alpha-quartz BeF2: calculated and measured properties

Lattice constant a
- calculated, GGA-PBE: 4.843 Å
- calculated, r²SCAN: 4.67 Å
- calculated, GGA-PBEsol: 4.744 Å
- experiment: 4.75 Å (quartz type)
- experiment: 4.739 Å (single crystal, 100 K, single-crystal X-ray diffraction)

Lattice constant c
- calculated, GGA-PBEsol: 5.196 Å
- calculated, GGA-PBE: 5.299 Å
- calculated, r²SCAN: 5.137 Å
- experiment: 5.179 Å (α-quartz type)

Volume
- calculated, r2SCAN+rVV10: 10.45 Å³/atom
- calculated, SevenNet-l3i5+D3(BJ) (machine-learned potential): 10.95 Å³/atom
- calculated, r2SCAN+U: 10.83 Å³/atom
- calculated, SevenNet-0 (machine-learned potential): 12.1 Å³/atom
- calculated, GGA-PBE: 11.97 Å³/atom
- calculated, PET-MAD-S 1.6 (machine-learned potential): 11 Å³/atom
- calculated, HSE: 11.57 Å³/atom
- calculated, DFT-LDA: 10.17 Å³/atom
- calculated, AFQMC on the volume (with the RPA's size correction): 11.06 Å³/atom
- calculated, PET-OMat-S (machine-learned potential): 11.89 Å³/atom
- calculated, r²SCAN: 10.83 Å³/atom
- calculated, GGA-PBEsol: 11.48 Å³/atom
- calculated, PET-OMAD-S (machine-learned potential): 11.35 Å³/atom
- calculated, SevenNet-l3i5 (machine-learned potential): 11.54 Å³/atom
- experiment: 11.21 Å³/atom (100 K, diffraction)

Heat capacity at 300 K
- calculated, PET-OMAD-S (machine-learned potential): 51.27 J/(K mol BeF2)
- calculated, GGA-PBEsol: 51.45 J/(K mol BeF2)
- experiment: 51.84 J/(mol K) (heat capacity, 298.15 K, adiabatic calorimetry)
- experiment: 51.81 J/(mol K) (heat capacity, 298.15 K, evaluated compilation)

Formation energy
- calculated, r²SCAN: -3.503 eV/atom
- calculated, r2SCAN0: -3.605 eV/atom
- calculated, r2SCAN+U: -3.517 eV/atom
- calculated, GGA-PBEsol: -3.261 eV/atom
- calculated, SevenNet-l3i5 (machine-learned potential): -3.312 eV/atom
- calculated, SevenNet-0 (machine-learned potential): -3.245 eV/atom
- calculated, rev-vdW-DF2: -3.364 eV/atom
- calculated, r2SCAN+rVV10: -3.525 eV/atom
- calculated, SevenNet-l3i5+D3(BJ) (machine-learned potential): -3.271 eV/atom
- calculated, PET-MAD-S 1.6 (machine-learned potential): -3.525 eV/atom
- calculated, HSE: -3.416 eV/atom
- calculated, GGA-PBE: -3.251 eV/atom
- calculated, the RPA on formation and cohesion (on r2SCAN's orbitals): -3.48 eV/atom
- experiment: -1026.8 kJ/mol, or -3.5474 eV/atom (formation enthalpy, quartz type, 298 K)

Entropy at 300 K
- calculated, PET-OMAD-S (machine-learned potential): 54.66 J/(K mol BeF2)
- calculated, GGA-PBEsol: 54.33 J/(K mol BeF2)
- experiment: 53.4 J/(mol K) (standard entropy, 298.15 K, evaluated compilation)
- experiment: 53.35 J/(mol K) (standard entropy, quartz type, 298 K)